DFT results

Within PBEsol+DMFT at 600 K with a fixed double counting, Co14Ni (P42/mnm) is found to have a magnetic-ion share of the DMFT DOS at the gap edge where that share is smaller (0 if gapless or if a wide band sets the gap) of 0.00 %.
CsCl-type PrMg(110) on top of hexagonal GaN(11-20) was studied in r²SCAN+rVV10 with HSE06 band edges (remark: this method failed a lab check: a barrier's change between two metals on one substrate; 4f levels left out), where its E_c − E_F at the interface equals 1.14 eV and its E_F − E_v at the interface equals 2.06 eV.
Within DFT-r2SCAN, Y4Pd3Al16 (P4/mmm) is found to have a shear modulus of 64.4 GPa, an E-modulus of 158 GPa, a Poisson's ratio of 0.23, a crystallographic density D_x of 4.35 g/cm^3, a bulk modulus under hydrostatic loading of 96.9 GPa and a universal elastic anisotropy (A_U) of 0.16.
Within r²SCAN+rVV10, C6H3ClF3NO (P21/c, No. 14) is found to have an effective mass of electrons of 29.00 m₀.
Mo2Rh (I4/mmm, No. 139) was studied in DFT-r2SCAN, where its n(Mo 4d) per atom summed over filled states equals 5.1, its mean energy of the filled molybdenum 4d states measured from the Fermi level equals -2.75 eV, its n(Rh 4d) per atom summed over filled states equals 8.2 and its mean energy of the filled rhodium 4d states measured from the Fermi level equals -3.24 eV.
NdCu4Au (F-43m, No. 216) was studied in DFT-r2SCAN, where its orbital-resolved DOS at E_F for Nd 5d (eV⁻¹ per Nd atom) equals 0.71, its orbital-resolved DOS at E_F for Cu 3d (eV⁻¹ per Cu atom) equals 0.13 and its orbital-resolved DOS at E_F for Au 5d (eV⁻¹ per Au atom) equals 0.037.
Hf2Rh2BiSb (Pm, No. 6) was studied in DFT-r2SCAN, where its b-axis hole effective mass equals 0.43 m₀, its m_h* (9° from a*) equals 0.47 m₀ and its hole effective mass at 9° from the c axis equals 0.54 m₀.
Within DFT-r2SCAN, BaMg3Pd2 (Cmcm, No. 63) is found to have an ε_2^inter(0.5 eV) of 116, an ε_2^inter(0.75 eV) of 59, an ε_2^inter(1 eV) of 33, an ε_2^inter(1.25 eV) of 25, an ε_2^inter(1.5 eV) of 19 and an ε_2^inter(2 eV) of 8.5.
NbCo2Pd (P4/mmm, No. 123) was studied in DFT-r2SCAN, where its ε_2^inter(0.5 eV) equals 17, its ε_2^inter(0.75 eV) equals 20, its ε_2^inter(1 eV) equals 27, its ε_2^inter(1.25 eV) equals 31, its ε_2^inter(1.5 eV) equals 51 and its ε_2^inter(2 eV) equals 53.
In the lab, InS (orthorhombic, Pnnm) shows an electron mass of 0.4 m_e. Within DFT-r2SCAN, InS (R-3m) is found to have an effective mass of electrons of 0.22 m₀.
La5Mg8Si8 (C2/m, No. 12) was studied in DFT-r2SCAN, where its orbital-resolved DOS at E_F for La 5d (eV⁻¹ per La atom) equals 0.69, its orbital-resolved DOS at E_F for La 4f (eV⁻¹ per La atom) equals 0.048 and its orbital-resolved DOS at E_F for Si 3p (eV⁻¹ per Si atom) equals 0.090.
Within r²SCAN+rVV10, TlCr2Se4 (P2/m) is found to have an electronic DOS at the Fermi energy of 0.32 per eV per atom.
AgPd4O8 (C2/m, No. 12) was studied in DFT-r2SCAN, where its volume per atom equals 13.9 Å³ per atom.
CaBe2(PO4)2 (P21/c) was studied in DFT-r2SCAN, where its slope of E_g versus pressure equals 59.4 meV/GPa, its calculated hydrostatic deformation potential of the gap (dE_g/dlnV) equals -5.44 eV, its calculated slope of the minimum direct gap vs. ln(V/V_0) equals -5.44 eV and its bulk modulus under hydrostatic loading equals 91.5 GPa.
Within r²SCAN+rVV10, the (211) surface plane of TbYPt6 (Fm-3m, No. 225) is found to have a surface energy γ of 2.28 J/m².
erbium chloride (ErCl3) (C2/m, No. 12) was studied in r²SCAN+rVV10, where its stiffness matrix element C11 equals 32.4 GPa, its stiffness matrix element C12 equals 17.1 GPa, its stiffness matrix element C13 equals 4.5 GPa, its stiffness matrix element C22 equals 33.6 GPa, its stiffness matrix element C23 equals 3.8 GPa and its stiffness matrix element C33 equals 18.5 GPa.
Al2Si2O7 (C2/m, No. 12) was studied in r²SCAN+D4, where its calculated energy band gap equals 6.31 eV.
Within DFT-HSE06, the O_{i} defect in geikielite (magnesium titanate) (R-3, No. 148) is found to have a trap level E_t − E_v (−2/0) of 3.58 eV and a trap depth E_c − E_t (−2/0) of 1.73 eV.
Eu5In2Sb6 (Pbam, No. 55) was studied in r²SCAN+rVV10, where its ε_1 at 633 nm equals 13 and its ε″(633 nm) equals 8.5.
Cu2Sc2Ge4O13 (P21/m, No. 11) (at T = 300 K) was studied in DFT-r2SCAN, where its third-order anharmonic force in classically sampled thermal configurations as a percent of the harmonic force equals 15, its percentage contribution of four-phonon processes to the scattering of heat-carrying phonons equals 17 and its 100 × κ_C/(κ_P + κ_C) equals 17.
Within r²SCAN + spin-orbit coupling, mobile electrons in Al2GeSe (I-42d, No. 122) is found to have a maximum power factor per unit relaxation time (PF/τ) at 300 K of 6.9 ×10¹⁰ W/(m K² s), a maximum power factor per unit relaxation time (PF/τ) at 600 K of 21 ×10¹⁰ W/(m K² s) and a maximum power factor per unit relaxation time (PF/τ) at 900 K of 45 ×10¹⁰ W/(m K² s).
In the lab, Ti6O11 (C2/m) shows a volume of 11.48 Å³/atom (diffraction). Ti6O11 (P-1, No. 2) was studied in r²SCAN+U, where its volume per atom equals 11.5 Å³ per atom.
Within DFT-r2SCAN, magnesium pyroborate (Mg2B2O5) (P1, No. 1) is found to have an effective mass of electrons at an angle of 22° to the normal of the (100) plane of 0.41 m₀, an effective electron mass at 16° to the [1−11] direction of 0.50 m₀ and an electron effective mass m_e* (8° off the b-axis) of 0.58 m₀.
Within DFT-r2SCAN, CaLa2Pd4Ga3 (P-4m2, No. 115) is found to have an ε_1 at 633 nm of -2.9 and an ε″(633 nm) of 11.